Crystal, Symmetry, System, observed, Functional, Remark, Result
VZr4HfN6, "P3m1, no. 156", -, -, PET-OMat-S (machine-learned potential), not the ground state, bulk modulus K 238 GPa
TbVO4, I41/amd, -, volume 13.44 Å³/atom (diffraction), DFT (r2SCAN), -, volume per atom 13.4 Å³ per atom
CuP4N7, Pmn21, electrons, -, r2SCAN + SOC, -, highest power factor normalised by the relaxation time at 300 K 24 ×10¹⁰ W/(m K² s); highest power factor normalised by the relaxation time at 600 K 42 ×10¹⁰ W/(m K² s); highest power factor normalised by the relaxation time at 900 K 48 ×10¹⁰ W/(m K² s)
In3Na2RbI6, "C2/m, no. 12", -, -, r2SCAN+rVV10, -, energy above hull (E_hull) 54 meV atom⁻¹; energy of cohesion 2.63 eV per atom; D_calc 4.30 g cm⁻³; DFT+SOC formation energy -0.967 eV per atom
FeCuTlF6, "C2, no. 5", -, -, r2SCAN+U, -, local magnetic moment on Cu -0.77 μB; local magnetic moment on Fe 4.03 μB
Zn3Mg2S5, "Imm2, no. 44", "(100) surface plane, 3.9 Å thin film", -, HISS, -, "computed direct gap Eg,dir 4.711 eV"
Al2CaSr5O8F2, "Fmm2, no. 42", -, -, DFT (r2SCAN), -, electron effective mass along c 0.43 m₀; electron m* (∥ a) 0.43 m₀; electron effective mass along [010] 0.44 m₀
Th3P4, I-43d, at 300 K, -, DFT (r2SCAN), -, cutoff frequency for 50% of the phonon heat transport 55 1/cm; cutoff frequency for 90% of the phonon heat transport 112 1/cm
FrMnCmSe3, Cmcm, -, -, hybrid DFT (HSE06), -, computed Eg (direct) 2.96 eV; computed electronic band gap Eg with SOC included 2.88 eV
Zr2AtBr5, "Amm2, no. 38", -, -, hybrid DFT (HSE06), -, computed Eg 0.81 eV
CoNiMg14O16, "P4/mmm, no. 123", -, -, r2SCAN+U, -, total magnetic moment per atom 0.00 μB per atom
Zr3PbO7, "P2_1/m, no. 11", "P substitutional on O (site 6 of 7), 1-in-28 replacement", -, r2SCAN+rVV10, doubtful: it includes the strain energy of another functional's geometry, energy of substitution 8.15 eV
V4Mo, "I4/m, no. 87", -, -, DFT (r2SCAN), -, lowest optical-branch frequency at the BZ center (negative for an imaginary mode) 202.2 1/cm
Pu3PaTl3S8, "R-3m, no. 166", -, -, r2SCAN+rVV10, -, first-neighbor distance r(Pa–S) 2.72 Å; first-neighbor distance r(Pu–S) 2.78 Å; first-neighbor distance r(Tl–S) 3.22 Å
Sn2Pt2NbY, "Pmn2_1, no. 31", -, -, r2SCAN + SOC, "The undoped crystal's own electrons and holes change the coefficient by 10 μV/K or more up to 10¹⁸ per cm³ at 600 K and up to 10¹⁹ at 900 K, and the second set's often at heavier doping and lower temperature too. Those values, of which some even have their sign reversed, hang on the gap, and on giving electrons and holes the same relaxation time. HSE06 gives these bands a gap of 0.93 eV", equilibrium electron-hole pair density of the undoped crystal at 300 K 2.1e+14 cm^-3; equilibrium electron-hole pair density of the undoped crystal at 600 K 3.2e+17 cm^-3; equilibrium electron-hole pair density of the undoped crystal at 900 K 5e+18 cm^-3
Zn2IrSb, "P-1, no. 2", -, -, r2SCAN+rVV10, -, D_calc 10.72 g cm⁻³; energy above the lowest-energy combination of other phases 92 meV atom⁻¹; energy of cohesion 3.66 eV per atom; density of states at the Fermi level 0.23 per eV per atom
ullmannite-type IrSbSe, "P2_13, no. 198", "(210) surface plane, top layer Sb, then Ir", -, DFT (r2SCAN), -, surface formation energy 1.44 J m⁻²
La2CaBaO5, "Immm, no. 71", -, -, r2SCAN+D3(BJ)-ATM, -, lowest optical-branch frequency at the BZ center (negative for an imaginary mode) -149.0 1/cm; mean high-frequency relative permittivity 4.185; static refractive index n(0) averaged over directions 2.046
Ti4AlSe4S4, "F-43m, no. 216", -, -, DFT (r2SCAN), -, energy above hull (E_hull) 12 meV atom⁻¹; energy of cohesion 4.82 eV per atom; D_calc 3.96 g cm⁻³
Ga2Cu2Te3S, "C2, no. 5", -, -, r2SCAN+rVV10 and r2SCAN, signs depend on the cell's orientation, "piezoelectric polarisation per unit strain, e34 -0.02 C/m²; piezoelectric polarisation per unit strain, e36 -0.04 C/m²"
Au3Pd2Mg, "P-1, no. 2", -, -, DFT (r2SCAN), -, Bader partial charge averaged over Mg sites 1.63 e; Bader partial charge averaged over Pd sites -0.29 e; Bader partial charge averaged over Au sites -0.35 e
MoNbO4, "Cmmm, no. 65", -, -, r2SCAN+U, has imaginary modes, most imaginary phonon frequency -144 1/cm; maximum phonon frequency 788 1/cm; highest zone-center longitudinal optical phonon frequency 782 1/cm
Cr4GeC2As, "P-6m2, no. 187", -, -, hybrid DFT (HSE06), -, density of states within about 0.4 eV of the Fermi energy 0.215 states/eV per atom; spin polarization around the Fermi energy -2.59 %; largest local magnetic moment (spin contribution) 2.841 μB
NbSe2Cl2, "P-1, no. 2", "W substitutional on Nb, 1-in-6 replacement", -, r2SCAN+D3(BJ), -, M_tot per cell 1 μB; largest local magnetic moment (spin contribution) 0.211 μB
Bi2Sn6Au3Sb, "C2/m, no. 12", -, -, DFT (PBEsol), -, heat of formation -0.08 eV per atom
CdTe/Hg0.5625Zn0.125Mg0.3125Te on CdTe(001), -, -, -, HSE06 + SOC, -, CBO (Hg0.5625Zn0.125Mg0.3125Te − CdTe) -0.399 eV; VBO (CdTe − Hg0.5625Zn0.125Mg0.3125Te) -0.115 eV; computed bandgap of CdTe 1.266 eV; computed bandgap of Hg0.5625Zn0.125Mg0.3125Te 0.752 eV
L12 Fe3Ge, -, -, "ordered moment 2.2 μB (for Fe, magnetization and Mossbauer spectroscopy)", DFT (PBEsol), -, C12 187.4 GPa; C44 117.2 GPa; largest local magnetic moment (spin contribution) 2.107 μB; VRH Poisson's ratio 0.345; isotropic aggregate VP 5.974 km s⁻¹; vt (polycrystal) 2.908 km s⁻¹
thortveitite-type In2Si2O7, -, In 3d5/2 photoelectron line, -, hybrid DFT (HSE06), -, core-electron binding energy (CEBE) measured from the VB top 439.42 eV
Sn4LaSr, "P2/m, no. 10", -, -, WC, -, volume per atom 30.9 Å³ per atom
sulvanite NbCu3S4, "P-43m, no. 215", Tm substitutional on Cu, -, r2SCAN with HSE06 band edges, -, "PL FWHM (300 K, electron capture, initial charge +2) 0.23 eV"
TiMnRhGe, F-43m, -, -, HSEsol, without LO-TO splitting, maximum zone-center phonon frequency (no LO-TO splitting) 291 1/cm
WHfSi, "Pnma, no. 62", -, -, PET-OMat-S (machine-learned potential), -, volume per atom 16.7 Å³ per atom